{"compound": "HfSiO4", "space_group": "I41/amd", "method": "DFT-PBE", "volume [Å³/atom]": 11.1, "expt.": "volume 10.73 Å³/atom (diffraction)"}
{"compound": "TaNaSeF₄", "space_group": "Cc, No. 9", "method": "the Bethe-Salpeter equation (on r2SCAN's bands)", "binding energy of the lowest singlet exciton by the Bethe-Salpeter equation [eV]": 1.516, "height of the first bright exciton above the lowest singlet [meV]": 0.000, "separation of the lowest singlet from the first that isn't dark [meV]": 0.000, "total oscillator strength of the first bright exciton [per nm³]": 1.66, "best-polarised oscillator strength of the first bright exciton [per nm³]": 5.0, "height of the lowest singlet exciton above the lowest triplet [meV]": 229.2}
{"compound": "RhMgH", "space_group": "P4/mmm, No. 123", "method": "DFT (r2SCAN)", "phonon-limited resistivity at 300 K along the best direction [μΩ cm]": 3.29, "ratio of the highest to the lowest resistivity by direction": 2.18, "phonon-limited resistivity at 77 K by Ziman's formula in r2SCAN [μΩ cm]": 0.60, "rise of the phonon-limited resistivity with temperature at 300 K in r2SCAN [% per K]": 0.429, "Drude lifetime of the electrons at 300 K in r2SCAN [fs]": 27.6, "plasma energy in r2SCAN [eV]": 5.86}
{"compound": "AgTi₂", "space_group": "I4/mmm, No. 139", "method": "DFT-PBEsol", "remark": "without LO-TO splitting", "highest zone-center phonon frequency [cm-1]": 297}
{"compound": "Fe₃Mn₄PbO₁₂", "space_group": "Im3̄, No. 204", "method": "DFT (r2SCAN)", "net magnetic moment [μB/atom]": 0.00}
{"compound": "Cu₂Li₃S₃", "space_group": "R3̄m, No. 166", "method": "r2SCAN+rVV10", "formation energy [eV/atom]": -0.95}
{"compound": "MgCN₂", "space_group": "R3̄m, No. 166", "system": "+1.2% (0001) biaxial strain", "method": "DFT (r2SCAN)", "strain normal to the (0001) plane [%]": -0.353}
{"compound": "Mn₃GeB", "space_group": "Pm3̄m, No. 221", "method": "DFT (r2SCAN)", "volume [Å³/atom]": 13.8}